KEuSi [Cmcm]; r2SCAN+rVV10; bulk modulus K: 14 GPa
tetragonal Bi4 Se1 Y5 [I4/m]; r2SCAN+rVV10; bulk modulus K: 64 GPa
hexagonal Au3 Cu2 La1 [P6/mmm]; DFT (PBEsol); bulk modulus K: 128 GPa
tetragonal ordered InSe₀.₅S₀.₅ [P4/nmm], superlattice with a 2 + 2 repeat; MACE-MPA-0 (machine-learned potential); bulk modulus K: 26 GPa
orthorhombic Ag2 Ga9 Mg3 [Immm]; DFT (r2SCAN); bulk modulus K: 67 GPa
Cs3Rb2InBr6 [C2/m]; r2SCAN+rVV10; bulk modulus K: 16 GPa
θ-TaN [P-6m2]; DFT (r2SCAN); bulk modulus K: 361 GPa; vs lab value: bulk modulus = 351 GPa (powder, in situ high-pressure X-ray diffraction)
orthorhombic La1 Nb2 O6 [Pnma]; DFT (r2SCAN); bulk modulus K: 167 GPa
triclinic Ca1 O14 P4 V2 [P1̄]; r2SCAN+U; bulk modulus K: 81 GPa
Bi2Ge3O9 [P63/m]; vdW-DF-cx; bulk modulus K: 52 GPa
Ti2NbO3 [P-62m]; r2SCAN+U; bulk modulus K: 200 GPa
triclinic C5 Ca4 Co3 [P1̄]; DFT (r2SCAN); bulk modulus K: 82 GPa
cubic ordered Sr₀.₅Ca₀.₅Pd₂ [F4̄3m]; DFT (r2SCAN); bulk modulus K: 97 GPa
rhombohedral C4 Hf8 N1 [R3̄m]; DFT (r2SCAN); bulk modulus K: 168 GPa
orthorhombic In1 Ir1 Sr2 [Amm2]; DFT (r2SCAN); bulk modulus K: 37 GPa
CoPbGe [F-43m]; DFT (PBEsol); bulk modulus K: 103 GPa
monoclinic Al2 Ge4 Sr3 [C2/m]; DFT (r2SCAN); bulk modulus K: 52 GPa
cubic B1 In1 Zr3 [Pm3̄m]; optPBE-vdW; bulk modulus K: 113 GPa
triclinic Ag2 F3 O1 [P1̄]; r2SCAN+rVV10; bulk modulus K: 53 GPa
tetragonal Al4 Co1 Sc5 [P4/mmm]; DFT (r2SCAN); bulk modulus K: 84 GPa
orthorhombic In2 La5 Pd1 [Pbam]; DFT (r2SCAN); bulk modulus K: 35 GPa
Ta4GaC2 [Cmcm]; DFT (r2SCAN); bulk modulus K: 250 GPa
monoclinic Co1 Sb1 Ti2 [P2₁/m], at the lattice parameters of Zr₂CoSb; DFT (PBEsol); bulk modulus K: 52 GPa
Mg2Pb [Fm-3m]; DFT (r2SCAN); bulk modulus K: 42 GPa; vs lab value: bulk modulus = 38.6 GPa (Voigt average from measured stiffnesses)